r2SCAN gives BAs containing 10^19.75 Be atoms/cm³, grown at 800 °C and anion richness 1 (0 = anion-poor, 1 = anion-rich) (remark: in holes, at the solubility limit) a log10 of the doping limit per cm³ of 19.29. DFT-r2SCAN gives NbO2F (niobium dioxyfluoride) (P4/mmm, No. 123) an electronic permittivity of 4.95, a lowest optical vibration of -286 cm⁻¹, a highest vibration at Γ, with the longitudinal shift of 932 cm⁻¹, a largest principal refractive index of 2.46 and a largest principal Born charge of Nb of 11.22 e. When CdTe (F-43m) is measured, the band gap is 1.4 eV (298 K, direct). r2SCANh gives zinc-blende cadmium telluride (F-43m, No. 216) a calculated smallest direct gap of 1.742 eV. PBE+U predicts that MnNiAc2O6 (Fm-3m, No. 225) has a largest atomic moment of 2.83 μB, a magnetisation of 0.47 T and a lead of parallel spins over the best other order of 48 meV per magnetic atom. DFT-r2SCAN predicts that FeCoAs (P4/nmm) has a magnetic moment of 1.54 μB per atom. In experiments on Fe3O4 (magnetite, Fd-3m), the density is 5.1 g/cm³ (296 K). PBE+U predicts that Fe3O4 (Imma) has a density of 4.96 g/cm³. DFT-r2SCAN predicts that TaTlF6 (R-3, No. 148) has an electronic permittivity by r2SCAN of 2.52. Measurements on Pb (P63/mmc) find a volume of 29.31 Å³/atom (diffraction). DFT-PBEsol gives hcp lead a volume of 29.8 Å³ per atom. In experiments on TiSi (Pnma), a = 6.55, b = 3.64, c = 4.99 Å (published cell of synthetic TiSi, on the paper's own axes) and the density is 4.24 g/cm³ (orthorhombic). DFT-PBEsol predicts that FeB-type titanium monosilicide has a lattice constant a of 6.457 Å, a lattice constant b of 3.622 Å, a lattice constant c of 4.965 Å, a density of 4.344 g/cm³ and a mean distance to the nearest neighbour of 2.468 Å. r2SCAN+rVV10 gives cubic Sn2K2O3 a magnetic moment of 0.00 μB per atom. r2SCAN+rVV10 predicts that Mg2SrN2 (P6_3/mmc, No. 194) has a hole mass in the heaviest direction of 4.47 mₑ, a holes' distance to the next band at their edge of 0.19 eV, an electrons' least distance to the next band, among the states near their edge of 1.51 eV, a holes' least distance to the next band, among the states near their edge of 0.10 eV, a distance from the electrons' edge to the other spin's of 0.00 eV and a distance from the holes' edge to the other spin's of 0.00 eV. DFT-PBE gives Ta4Cu2O11 (P1, No. 1) (treated as non-magnetic) a formation energy of -2.35 eV per atom. PET-MAD-S 1.6 (machine-learned potential) predicts that TaWGe (P3m1) has an elastic constant C44 of 88.45 GPa, a Poisson's ratio (Hill average) of 0.323, a longitudinal speed of sound in a polycrystal of 4.384 km/s, a transverse speed of sound in a polycrystal of 2.243 km/s and an elastic Debye temperature of 291.1 K. DFT-r2SCAN predicts that Cu3NaTe2 (R-3m, No. 166) has an electronic permittivity of 10.07, a lowest optical vibration at Γ of 30 cm⁻¹ and a highest vibration at Γ, with the longitudinal shift of 203 cm⁻¹. In experiments on unstrained AlN (P63mc), the thermal conductivity is 180 W/(m K) (substrate ceramic), the thermal conductivity is 250 W/(m K) (ceramic) and the thermal conductivity is 170 W/(m K) (packaging ceramic). DFT-PBEsol gives wurtzite aluminum nitride (P6_3mc, No. 186) (-1.5% strain applied along the [1-100] axis) a lowest optical phonon at the zone centre (negative if imaginary) of 230.8 cm⁻¹, a mean lattice thermal conductivity at 300 K of 321.0 W/(m K), a lattice thermal conductivity across the c axis at 300 K of 334.1 W/(m K), a lattice thermal conductivity along the c axis at 300 K of 294.6 W/(m K) and a mean lattice thermal conductivity at 300 K with a single isotope of each element of 321.4 W/(m K). In the lab, ZnTe (P63mc) shows a band gap of 2.3 eV (nanostructure, micro-photoluminescence of single nanowires at room temperature). TASK predicts that wurtzite zinc telluride (P6_3mc, No. 186) has a calculated band gap of 2.71 eV.